Simulation summary

crystal & symmetry & measured & method & remark & result \\
\hline
HgTaO$_{3}$ (mercury tantalum oxide) & #162 & - & hybrid DFT (HSE06) & - & theoretical least direct gap 3.47 eV; density 7.77 g/cm³; energy above competing phases -10 meV/atom \\
Li5Mn2O2F8 & P1 & - & r2SCAN+U & - & theoretical least direct gap 2.02 eV \\
cadmium sulfide & #223 & CdS (greenockite, P63mc): band gap 2.4 eV & hybrid DFT (HSE06) & - & theoretical least direct gap 2.30 eV \\
Cs$_{7}$Fe$_{4}$Te$_{8}$ (cesium iron telluride) & #35 & - & DFT (PBE) & - & theoretical least direct gap 0.19 eV \\
thallium(I) orthoborate & #176 & - & hybrid DFT (HSE06) & - & theoretical least direct gap 2.23 eV; theoretical band gap with spin-orbit coupling 2.07 eV \\
CdSb2Po2Br4 & P3m1 & - & HSE06+D3 & - & theoretical least direct gap 0.97 eV; density 6.53 g/cm³ \\
tetragonal CsAuCl$_{3}$ perovskite & #139 & - & hybrid DFT (HSE06) & - & theoretical least direct gap 1.00 eV \\
Rb$_{2}$Cd$_{2}$W$_{3}$O$_{12}$ (rubidium cadmium tungsten oxide) & #146 & - & DFT (r2SCAN) & - & theoretical least direct gap 4.54 eV \\
Br1 Cl2 Rh3 Te3 & #12 & - & hybrid DFT (HSE06) & - & theoretical least direct gap 1.64 eV \\
lithium cobalt phosphate & #9 & LiCoPO4 (Pnma): optical gap 4.6 eV (powder, main absorption edge in diffuse reflectance) & r2SCAN+U & - & theoretical least direct gap 4.05 eV \\
Ca2LaH7 & Imm2 & - & r2SCANh & - & theoretical least direct gap 2.28 eV; density 3.03 g/cm³; energy above competing phases 24 meV/atom \\
Tl$_{2}$SrO$_{4}$ (thallium strontium oxide) & #227 & - & r2SCAN+rVV10 & - & theoretical least direct gap 1.10 eV \\
Tl2PtBr4 & I4/m & - & hybrid DFT (HSE06) & - & theoretical least direct gap 2.42 eV \\
RbNaZrF$_{6}$ (rubidium sodium zirconium fluoride) & #63 & - & hybrid DFT (HSE06) & - & theoretical least direct gap 9.09 eV \\
Rb$_{2}$Pt$_{3}$O$_{4}$ (rubidium platinum oxide) & #166 & - & hybrid DFT (HSE06) & - & theoretical least direct gap 3.05 eV; density 7.66 g/cm³ \\
K3O(N3) & P21/c & - & r2SCAN+rVV10 & - & theoretical least direct gap 1.65 eV \\
ordered Mg$_{0.75}$Zn$_{0.25}$Se & #8 & - & HSEsol & - & theoretical least direct gap 3.07 eV; density 3.78 g/cm³; energy above competing phases 31 meV/atom \\
CmBO$_{3}$ & #36 & - & hybrid DFT (HSE06) & - & theoretical least direct gap 4.63 eV \\
Cl1 H2 La1 Se2 & #11 & - & hybrid DFT (HSE06) & - & theoretical least direct gap 3.06 eV \\
griceite (lithium fluoride) & - & band gap 14.0 eV, density 2.6 g/cm³ (single crystal, 293 K) & PBE0 & - & theoretical least direct gap 12.29 eV; density 2.67 g/cm³ \\
Na5AgTe3 & P3m1 & - & DFT (PBEsol) & - & theoretical least direct gap 1.10 eV \\
ordered MnSe$_{0.25}$S$_{0.75}$ & #215 & - & hybrid DFT (HSE06) & - & theoretical least direct gap 3.22 eV \\
RbYTe$_{2}$ (rubidium yttrium telluride) & #194 & - & hybrid DFT (HSE06) & - & theoretical least direct gap 2.92 eV \\
Pr3Ga5O12 & Ia-3d & - & hybrid DFT (HSE06) & 4f levels left out & theoretical least direct gap 4.86 eV; theoretical band gap with spin-orbit coupling 4.85 eV \\